ZnIrF7 (C2/m) by DFT (PBE) => density ρ 4.03 g/cm3, E_hull (compound itself excluded from the hull) 21 meV per atom, E_coh 3.57 eV per atom
cubic zinc indium sulfide (Fd-3m) by HSE06 hybrid DFT => calculated band-gap energy 2.44 eV [experiment: band gap = 2.4 eV (spinel, 80 K, photoluminescence and resonant Raman)]
orthorhombic SrSi2O5 (Pmn2_1) by r2SCAN meta-GGA => heat of formation -3.15 eV per atom
tetragonal silver bismuth tungstate (I-4) by HSE06 hybrid DFT => total magnetic moment per atom 0.00 μ_B/atom
BAs–BP alloy (40% BP) doped with Be to 10^17.3 cm⁻³, grown at 900 °C, anion share 0.5 and a hydrogen partial pressure of 10^−1 bar, with a post-growth anneal at 700 °C by VASP (PBEsol with hybrid band edges) (remark: in holes, at the solubility limit) => log₁₀(doping limit/cm⁻³) 18.78
tetragonal Ru2CaGe2 (I4/mmm) by PET-OMAD-S (machine-learned potential) => C44 48.92 GPa, Poisson's ratio (Voigt–Reuss–Hill average) 0.296, polycrystalline longitudinal sound velocity 4.934 km s⁻¹, aggregate shear-wave velocity VS 2.654 km s⁻¹, θD from the mean sound velocity 338.6 K
tetragonal MgNaAs (P4/nmm), -0.75% uniaxial strain along [001] by revPBE => V/N 24.2 Å³/atom [experiment: unstrained MgNaAs (P4/nmm): volume = 23.26 Å³/atom (diffraction)]
Cr2SOBr2, two-dimensional (2D) nanosheet by DFT-LDA (remark: doubtful) => conduction band minimum below the vacuum level 5.19 eV
orthorhombic AuCs4Sb (Cmcm) by HSE06 hybrid DFT => calculated smallest direct band-gap energy Eg,dir 0.58 eV
Fe5Co8Si3 (Pm-3m) by r2SCAN meta-GGA => total magnetic moment per atom 1.72 μ_B/atom
tetragonal CoFeKAs2 (P4/nmm) by r2SCAN meta-GGA => maximum atomic magnetic moment μ_max 2.82 μB, magnetisation μ0M 0.00 T, magnitude of the spin polarization at the Fermi level 0.0 %, ferromagnetic stabilization energy relative to the lowest competing magnetic order -286 meV per magnetic atom
monoclinic CaSr3SiI4 (C2/m) by HSE06, on r2SCAN+rVV10's cells => pressure derivative of the energy gap calculated with HSE06 -200 meV per GPa, HSE06 hydrostatic gap deformation potential ∂Eg/∂ln V 3.53 eV
Ba2AcN2Cl (P-3m1) by r2SCAN+rVV10 => heat of formation -1.55 eV per atom
tetragonal PbLiIF2 (P4mm) by HSE06 hybrid DFT => calculated band-gap energy 3.82 eV
orthorhombic SnSr2S4 (Ama2) by r2SCAN meta-GGA => total magnetic moment per atom 0.00 μ_B/atom
geversite (platinum diantimonide) by DFT (PBE) => D(E) averaged from about 0.4 eV below to about 0.4 eV above EF 0.158 states/eV per atom
trigonal GaCuTeI (P3m1) by r2SCAN+rVV10 => V/N 28.3 Å³/atom
CdZnS2 (P-4m2) by Stillinger-Weber (force field) => lowest optical-branch frequency at the BZ center (negative for an imaginary mode) 131.6 cm^-1
AlB2-type YB2 (P6/mmm) by DFT (PBEsol) => D(E) averaged from about 0.2 eV below to about 0.2 eV above EF 0.330 states/eV per atom, mean magnitude of the group velocity on the Fermi surface 6.010 10⁵ m/s, ħω_p (directional average) 5.277 eV, Drude ħω_p (ab-plane component) 5.515 eV, ωp ∥ c 4.766 eV, ρ0λ averaged over transport directions 11.20 10⁻¹⁶ Ω m²
BaAg2TiSe4 (P2/c) by r2SCAN meta-GGA => V/N 29.9 Å³/atom
hexagonal Pd6As2P (P-62m) by r2SCAN meta-GGA => density ρ 9.99 g/cm3, E_hull (compound itself excluded from the hull) 33 meV per atom, E_coh 4.14 eV per atom, N(EF) 0.48 per eV per atom
monoclinic Sc2GeSiO7 (Cm) by DFT (PBE) => calculated band-gap energy 4.51 eV
fluorite-type SiO2 (Fm-3m) by GW (G0W0 from PBE) => calculated lowest direct bandgap 3.496 eV [experiment: SiO2 (P42/mnm): optical gap = 8.75 eV (single crystal, 290 K, optical absorption threshold)]
CmVO4 (I41/amd), element: Li by r2SCAN meta-GGA => strain ε_max after filling with Li 1.9 %, average voltage V_ave on Li uptake 1.32 V, Li insertion capacity 73 mAh/g